Computed values

* laitakarite (Bi4Se3) [R-3m], +2.4% uniaxial strain along [0001]: r2SCAN+D3(BJ) volume per atom 31.0 A^3/atom [measured: unstrained Bi4Se3 (R-3m): volume 30.08 Å³/atom (diffraction)]
* Mn3SnN [Cmcm]: r2SCAN volume per atom 14.6 A^3/atom
* SbO2F [P21/c]: HSE06 volume per atom 13.4 A^3/atom
* In3Pt2PdY2Gd [Amm2]: r2SCAN volume per atom 21.8 A^3/atom
* Al3ZnAg4Ca2 [P-4m2]: r2SCAN volume per atom 20.6 A^3/atom
* dicobalt carbide (Co2C) [Pnnm]: MS-B86bl volume per atom 8.9 A^3/atom [measured: volume 9.38 Å³/atom (diffraction)]
* MoWSnS6 [Cm], under uniaxial strain of +1% in the [010] direction: rVV10 volume per atom 20.6 A^3/atom
* AgYBaTe3 [Cmcm]: r2SCAN+rVV10 volume per atom 32.0 A^3/atom [measured: volume 31.42 Å³/atom (diffraction)]
* ordered Hf1.5Ti1.5MoN4 [P2/m]: r2SCAN volume per atom 10.5 A^3/atom
* Zn2CaN2 [P-3m1]: LAK volume per atom 12.7 A^3/atom
* MgThI6 [P-31m]: BEEF-vdW volume per atom 48.8 A^3/atom
* GaAgSSe [I2_12_12_1]: r2SCAN volume per atom 23.1 A^3/atom
* C28H14O6 [P2_1/c], at p = 4 GPa: PET-OMAD-S+D3(BJ) (machine-learned potential) volume per atom 8.0 A^3/atom [measured: C28H14O6 (P21/c) at ambient pressure: volume 10.24 Å³/atom (diffraction)]
* InMn2SmSi2O10 [C2]: HSE06 volume per atom 11.4 A^3/atom
* Pd2YSiP [I4mm]: PBEsol volume per atom 16.3 A^3/atom
* Ti2BC [Amm2]: PBEsol volume per atom 9.6 A^3/atom